{"formula": "BeCd2HgS4", "sg": "Pmm2, no. 25", "xc": "r2SCAN meta-GGA", "lowest optical phonon at the zone centre (negative if imaginary) [cm⁻¹]": 29.62}
{"formula": "BFe4Sc", "sg": "P6/mmm, no. 191", "xc": "r2SCAN meta-GGA", "magnetisation [T]": 1.30, "spin polarisation at Fermi level [%]": -10}
{"formula": "CsHg2Se4Tl", "sg": "I222, no. 23", "xc": "r²SCAN+rVV10", "field gradient Vzz (Se) [×10²¹ V/m²]": -36.3, "field gradient's asymmetry (Se)": 0.43}
{"formula": "Ca2S4Si", "sg": "Ama2, no. 40", "xc": "r2SCAN meta-GGA", "elastic constant (C44) [GPa]": 22.7, "elastic constant (C55) [GPa]": 19.0, "elastic constant (C66) [GPa]": 18.8}
{"formula": "BaO8SbV2", "sg": "P-3, no. 147", "xc": "HSE06 hybrid DFT", "calculated band gap [eV]": 0.13}
{"formula": "FGaLa", "sg": "R-3m, no. 166", "xc": "r2SCAN meta-GGA", "mean Bader charge (La) [e]": 1.75, "mean Bader charge (Ga) [e]": -0.89, "mean Bader charge (F) [e]": -0.86}
{"formula": "C3Ti2W", "sg": "Amm2, no. 38", "xc": "r²SCAN+rVV10", "remark": "doubtful: it includes the strain energy of another functional's geometry", "energy of formation [eV/atom]": -0.19}
{"formula": "Sr2In3N2", "sg": "I4/mmm", "xc": "r2SCAN meta-GGA", "net moment [μB/atom]": 0.00}
{"formula": "Ba2IrMgO6", "sg": "P63mc, no. 186", "xc": "r2SCAN meta-GGA", "energy of formation [eV/atom]": -2.28}
{"formula": "CaZnTi2O6", "sg": "C2/c", "xc": "r2SCAN meta-GGA", "energy above hull [meV/atom]": 58, "cohesive energy [eV/atom]": 5.99, "density [g/cm³]": 3.61}
{"formula": "AgAuLaMg", "sg": "F-43m, no. 216", "xc": "r2SCAN meta-GGA", "interband ε2 (0.5 eV)": 40, "interband ε2 (0.75 eV)": 32, "interband ε2 (1 eV)": 27, "interband ε2 (1.25 eV)": 23, "interband ε2 (1.5 eV)": 22, "interband ε2 (2 eV)": 8.4}
{"formula": "ScTe3", "sg": "Cmcm", "xc": "r²SCAN+rVV10", "elastic constant (C44) [GPa]": 12.1, "elastic constant (C55) [GPa]": 49.9, "elastic constant (C66) [GPa]": 14.0}
{"formula": "Y2Ni6Ge3", "sg": "P-62m", "xc": "r2SCAN meta-GGA", "net moment [μB/atom]": 0.00}
{"formula": "AgBi2Zr6", "sg": "P-62m, no. 189", "xc": "r2SCAN meta-GGA", "shear modulus [GPa]": 51.3, "Young's modulus [GPa]": 133, "Poisson ratio": 0.30, "density [g/cm³]": 8.56, "hydrostatic bulk modulus [GPa]": 108, "universal anisotropy index": 0.29}
{"formula": "Cr2Ni5Rh", "sg": "Immm, no. 71", "xc": "r2SCAN meta-GGA", "site moments (Rh) [μB]": 0.59}
{"formula": "ILiO3", "sg": "P63, no. 173", "case": "+1% uniaxial strain along [0001]", "xc": "GGA-PBEsol", "calculated smallest direct gap [eV]": 3.537}
{"formula": "NaCa2GaF8", "sg": "Cmmm", "xc": "r2SCAN meta-GGA", "energy above hull [meV/atom]": 47, "cohesive energy [eV/atom]": 4.83, "density [g/cm³]": 3.18}
{"formula": "GaMgMoO4", "sg": "Imma, no. 74", "xc": "r²SCAN+U shifted to the HSE06 gap", "onset of direct absorption at 1 per μm [eV]": 3.34, "calculated onset above band gap [eV]": 0.49, "onset of direct absorption at 10 per μm [eV]": 4.06, "direct absorption at 589 nm [per μm]": 0.00, "efficiency of an ideal solar cell 0.5 μm thick by direct absorption [%]": 1.9}
{"formula": "Mg2SnS4", "sg": "Pnma", "case": "electrons", "xc": "r²SCAN + spin-orbit coupling", "highest power factor over relaxation time (300 K) [×10¹⁰ W/(m K² s)]": 13, "highest power factor over relaxation time (600 K) [×10¹⁰ W/(m K² s)]": 23, "highest power factor over relaxation time (900 K) [×10¹⁰ W/(m K² s)]": 28}
{"formula": "stannite Cu2HgSiTe4", "sg": "I-42m, no. 121", "xc": "HSE06 hybrid DFT", "calculated band gap [eV]": 0.82}
{"formula": "β-SiZr", "xc": "HSE06 + spin-orbit coupling", "undoped conductivity over relaxation time (300 K) [×10¹⁸ per Ω m s]": 290, "undoped conductivity over relaxation time (600 K) [×10¹⁸ per Ω m s]": 290, "undoped conductivity over relaxation time (900 K) [×10¹⁸ per Ω m s]": 290}
{"formula": "MgO4W", "sg": "C2/c, no. 15", "xc": "r²SCAN+rVV10 shifted to the HSE06 gap", "refractive index at long wavelengths": 2.01, "electronic permittivity": 4.02, "refractive index at 589 nm": 2.05, "birefringence at long wavelengths": 0.181, "birefringence at 589 nm": 0.194, "Abbe number": 35, "experimental value": "MgO4W (P2/c): refractive index = 2.167 (at 1064 nm, greatest principal value, prisms)"}
{"formula": "delafossite AgAlO2 (10-10)", "sg": "R-3m, no. 166", "case": "4.2 Å film", "xc": "r2SCAN meta-GGA", "mean distance to the nearest neighbour [Å]": 1.907, "distance between the film's outermost nuclei [Å]": 5.509, "shortest distance between two atoms [Å]": 1.770}
{"formula": "O3PbTi", "sg": "P21/m, no. 11", "xc": "r2SCAN meta-GGA", "shear modulus [GPa]": 34.4, "Young's modulus [GPa]": 84.9, "Poisson ratio": 0.23, "density [g/cm³]": 6.59, "hydrostatic bulk modulus [GPa]": 43.9, "universal anisotropy index": 2.6, "experimental value": "O3PbTi (P4mm): Young's modulus = 81 GPa (298 K), density = 7.9 g/cm³ (single crystal); O3PbTi (tetragonal perovskite, P4mm): Poisson's ratio = 0.2, bulk modulus = 85.7 GPa (X-ray diffraction)"}
{"formula": "F6Rb3Sb", "sg": "R3, no. 146", "case": "-2% biaxial strain in the (0001) plane", "xc": "GGA-PBEsol", "remark": "doubtful", "hole mass (harmonic mean over directions) [m_e]": 4.639}
{"formula": "orthorhombic SiSr2", "xc": "r²SCAN + spin-orbit coupling", "remark": "The undoped crystal's own electrons and holes change the coefficient by 10 μV/K or more up to 10¹⁸ per cm³ at 600 K and up to 10¹⁹ at 900 K, and the second set's often at heavier doping and lower temperature too. Those values, of which some even have their sign reversed, hang on the gap, and on giving electrons and holes the same relaxation time. r2SCAN usually makes a gap too narrow", "undoped conductivity over relaxation time (a, 600 K) [×10¹⁸ per Ω m s]": 0.0091, "undoped conductivity over relaxation time (a, 900 K) [×10¹⁸ per Ω m s]": 0.13, "undoped conductivity over relaxation time (b, 600 K) [×10¹⁸ per Ω m s]": 0.027, "undoped conductivity over relaxation time (b, 900 K) [×10¹⁸ per Ω m s]": 0.36, "undoped conductivity over relaxation time (c, 600 K) [×10¹⁸ per Ω m s]": 0.0066, "undoped conductivity over relaxation time (c, 900 K) [×10¹⁸ per Ω m s]": 0.11}
{"formula": "C12H10Cl2N6S2Zn", "sg": "C2/c", "xc": "r²SCAN+rVV10", "electrons per atom (filled shells, H 1s)": 0.6, "band centre from the valence band top (filled shells, H 1s) [eV]": -6.35, "electrons per atom (filled shells, S 3p)": 3.1, "band centre from the valence band top (filled shells, S 3p) [eV]": -4.27, "electrons per atom (filled shells, Cl 3p)": 5.7, "band centre from the valence band top (filled shells, Cl 3p) [eV]": -1.88}
{"formula": "MoP2", "sg": "Cmc21, no. 36", "case": "neutral vacancy on the phosphorus sublattice, site 4a at 0 0.3 0.2, P-rich", "xc": "r2SCAN meta-GGA", "unrelaxed formation energy [eV]": 3.48, "change of net moment [μB]": 0.0}
{"formula": "Ga4O12Ru3", "sg": "P21/c, no. 14", "xc": "r2SCAN meta-GGA", "net moment [μB/atom]": 0.00}
{"formula": "TiSnPtSe6", "sg": "Cm", "xc": "rev-vdW-DF2", "hole mass (harmonic mean over directions) [m_e]": 0.386}
{"formula": "Fe2Ni9As", "sg": "P4/mmm", "xc": "DFT-LDA", "net moment [μB/atom]": 0.83}
{"formula": "La2O3-HfO2 glass (42.9 mol% La2O3, balance HfO2)", "xc": "r²SCAN+rVV10", "remark": "a learned potential made the glass", "Cahill-Pohl minimum thermal conductivity at 300 K [W/(m K)]": 0.73, "Cahill-Pohl minimum thermal conductivity at high temperature [W/(m K)]": 0.79, "longitudinal speed of sound [km/s]": 4.39, "transverse speed of sound [km/s]": 2.17}